Calculated properties

formula & symmetry & case & functional & remark & result & measured \\
\hline
NbSi2 on InGaP2(110) & - & - & r²SCAN with HSE06 band edges & this method failed a lab check: a barrier's change between two contacts on one III–V crystal; this method failed a lab check: a barrier's change between two nitrides or other such compounds on Si or Ge & electron barrier 0.85 eV; hole barrier 0.88 eV & - \\
LaGd2In3 & P4/mmm & - & PBEsol & - & bulk modulus 56 GPa & - \\
rhombohedral In₅As₂Sb₃ & R3̄m & - & BEEF-vdW & doubtful: it includes the strain energy of another functional's geometry & formation energy 0.04 eV per atom & - \\
cubic RhAsSe & P2₁3 & conduction-band electrons & r²SCAN with spin–orbit coupling & The undoped crystal's own electrons and holes change the coefficient by 10 μV/K or more up to 10¹⁹ per cm³ at 900 K, and the second set's often at heavier doping and lower temperature too. Those values hang on the gap, and on giving electrons and holes the same relaxation time. r2SCAN usually makes a gap too narrow. HSE06 gives these bands a gap of 1.47 eV & Seebeck coefficient at 600 K (doping 1e+18 per cm³) -752 μV/K; Seebeck coefficient at 600 K (doping 1e+19 per cm³) -554 μV/K; Seebeck coefficient at 600 K (doping 1e+20 per cm³) -360 μV/K; Seebeck coefficient at 600 K (doping 1e+21 per cm³) -188 μV/K & - \\
trigonal RbSrErBr₆ & P3̄1c & - & r²SCAN+rVV10 & - & formation energy -2.19 eV per atom & - \\
cubic Sc₆Mg₂C & Fm3̄m & - & r2SCAN & - & absorption of a small sphere in water (400 to 700 nm) 23 μm²/μm³; absorption of a small sphere in water (700 to 1350 nm) 6.3 μm²/μm³ & - \\
cubic Sr₁₁Al₄Sn₃ & Fm3̄m & - & r2SCAN & - & electrons per atom (filled shells, Al 3p) 2.9; band centre from the Fermi level (filled shells, Al 3p) -1.87 eV; electrons per atom (filled shells, Sn 5s) 1.7; band centre from the Fermi level (filled shells, Sn 5s) -6.78 eV; electrons per atom (filled shells, Sn 5p) 4.4; band centre from the Fermi level (filled shells, Sn 5p) -1.28 eV & - \\
(001) tetragonal Ta₂Ru surface & I4/mmm & 9.7 Å thick layer & r2SCAN & - & work function 4.26 eV & - \\
tetragonal MgFePd₄Ga₂ & P4/mmm & - & r2SCAN & - & mean Bader charge (Mg) 1.61 e; mean Bader charge (Fe) 0.72 e; mean Bader charge (Pd) -0.79 e; mean Bader charge (Ga) 0.41 e & - \\
Th2SnS5 & Pnma & - & r2SCAN & - & density 6.61 g/cm³; energy above competing phases 156 meV/atom; cohesive energy 5.44 eV/atom; states at Fermi level 0.11 per eV per atom & - \\
orthorhombic SbAsTe₃ & Pnma & temperature: 300 K & r²SCAN+rVV10 & - & cubic forces at classical thermal displacements percent of harmonic 20; four phonon percent of heat carrying phonons scattering 11; tunnelling percent of conductivity 18 & - \\
monoclinic BiSbTe₃ & P2/m & Sn replacing Sb (Sn_Sb), growth conditions most conducive to defect formation & r²SCAN+rVV10 with HSE06 band edges & - & formation energy with Fermi level in mid gap -0.05 eV & - \\
CrFe2SnC & C2/m & - & r2SCAN & - & mean Bader charge (Cr) 0.84 e; mean Bader charge (Fe) 0.49 e; mean Bader charge (Sn) -0.26 e; mean Bader charge (C) -1.56 e & - \\
cubic Mn₂CoGe & F4̄3m & -3% (001) biaxial strain & r2SCAN & doubtful: the run may have ended in a false, metastable or unconverged electronic or spin state & net magnetic moment 2.21 μB per atom & unstrained Mn2CoGe (F-43m): saturation moment per atom 0.7475 μB (polycrystal, 5 K, SQUID) \\
tetragonal Cu₂InAlS₄ & I4̄2m & temperature: 600 K & r2SCAN & - & frequency below which heat is carried (50%) 31 cm-1; frequency below which heat is carried (90%) 63 cm-1 & - \\
monoclinic NaNd₂OsO₆ & P2₁/c & - & r²SCAN shifted to the HSE06 gap & 4f levels left out & onset of direct absorption at 1 per μm 2.79 eV; calculated onset above band gap 0.12 eV; onset of direct absorption at 10 per μm 3.07 eV; direct absorption at 589 nm 0.00 per μm; efficiency of an ideal solar cell 0.5 μm thick by direct absorption 5.8 % & - \\
triclinic SrWN₃ & P1 & - & an optimally tuned hybrid with spin-orbit coupling & - & calculated band gap 1.84 eV & - \\
Y2Rh2In3 & C2/m & - & r2SCAN & - & formation energy -0.75 eV per atom & - \\
monoclinic Pb₃Fe₂(PO₄)₄ & P2₁/c & - & r²SCAN+U & - & field gradient Vzz (Fe) -1.64 ×10²¹ V/m²; field gradient's asymmetry (Fe) 0.19 & - \\
rhombohedral Cu₄TiTeSe₃ & R3m & temperature: 300, bands: hse06, carriers: electrons, doping: 19 & phonons at Γ and the response to a field (r²SCAN) & - & static permittivity, as AMSET was given it 11.1; polar phonon's effective energy 24 meV & - \\
orthorhombic Y₅Al₂Sb₂ & Cmce & - & r²SCAN+rVV10 & - & quadrupole coupling size (Sb) 21.7 MHz; highest NQR line (Sb) 6.40 MHz & - \\
monoclinic Cu₃TiO₄ & P2/m & - & r²SCAN+U and HSE06 & - & electronic permittivity 5.94; ionic permittivity 19.0; refractive index 2.44; birefringence 0.286; reflectance below the gap 0.175; electronic polarisability 13.6 Å³ per formula unit & - \\
hexagonal Cs₃Ti₂Cl₉ & P6₃/mmc & - & r²SCAN+U+rVV10 & - & electron mass (in the ab plane) 40 m_e & - \\
cubic Rb₂LiNpCl₆ & Fm3̄m & - & r²SCAN+rVV10 & - & calculated least direct gap 1.85 eV; calculated band gap with spin-orbit coupling 1.69 eV & - \\
amorphous In₁₃Ge₂₂Se₆₅ (at.%) & - & - & r2SCAN & a learned potential made the glass & static dielectric constant 11.287 & - \\
orthorhombic TaWMo & Fmm2 & - & r2SCAN & - & colour CIELAB (L*) 80; colour CIELAB (a*) 2; colour CIELAB (b*) 0.00; colour CIELAB (C*) 2 & - \\
tetragonal BaSrBiInO₆ & P4₂/nnm & - & r2SCAN & - & gap slope with pressure 49.5 meV/GPa; calculated gap slope with log volume -6.55 eV; calculated least direct gap slope with log volume -6.55 eV; hydrostatic bulk modulus 132 GPa & - \\
Cu3VTe3S & R3m & Mo on V's site & r²SCAN with HSE06 band edges & further charges may be stable & transition level above valence band (+1/0) 0.56 eV; transition level below conduction band (+1/0) 0.49 eV & - \\
tetragonal GdCo₂Ge₂ & I4/mmm & - & r2SCAN & - & cohesive energy 4.77 eV/atom; density 8.88 g/cm³ & - \\
tetragonal Sr₂Pt₄Sn₃Sb & P4̄m2 & - & r2SCAN & - & quadrupole coupling size (Sb) 200 MHz; highest NQR line (Sb) 60.1 MHz & - \\
FeIr2Ge & Fm-3m & - & PBEsol & - & net magnetic moment 0.90 μB per atom & - \\
(101̄0) rhombohedral NaN₃ surface & R3̄m & 10.5 Å thick layer & r²SCAN+rVV10 & - & surface ionization energy 3.96 eV & - \\